DFT results

[PET-OMat-S (machine-learned potential)] Mg2Sc2Cu4B (I4/mmm, #139): volume = 15 Å³/atom
[AM05] V2In (I4/mmm, #139): volume = 16 Å³/atom
[MACE-MPA-0 (machine-learned potential)] Li2Cu2O3 (I41/amd, #141): volume = 12 Å³/atom
[r²SCAN] YRhIn4 (Cmcm, #63): volume = 23 Å³/atom
[r²SCAN] RbFeCoP2 (I-4m2, #119): volume = 19 Å³/atom
[r²SCAN] LaScPt2Zn (I-4m2, #119): volume = 21 Å³/atom
[r²SCAN] Ti3Nb3Si4 (Amm2): volume = 15 Å³/atom
[N12] Ru5Ga (Cmmm, #65): volume = 14 Å³/atom
[revPBE] B2 YIr (Pm-3m): volume = 21 Å³/atom; vs experimental value: volume 19.65 Å³/atom (diffraction)
[rev-vdW-DF2] TaMoSe4 (P-6m2, #187): volume = 21 Å³/atom
[PET-OMat-S (machine-learned potential)] Ag2HgGeSe4 (Pmn21), +2% biaxial strain in the (001) plane: volume = 28 Å³/atom
[r²SCAN] SrSO4 (I41/amd): volume = 14 Å³/atom; vs experimental value: SrSO4 (Pnma): volume 12.79 Å³/atom (diffraction)
[DFT-LDA] Ba2Pt3AgSn4 (P-4m2, #115): volume = 24 Å³/atom
[PET-OMAD-S (machine-learned potential)] BaTeSe2 (P4mm, #99), under biaxial strain of -2% in the (001) plane: volume = 29 Å³/atom
[rev-vdW-DF2] La2Y2PSbBi2 (P2/m, #10): volume = 31 Å³/atom
[HISS] NiCu5 (Cmmm, #65): volume = 12 Å³/atom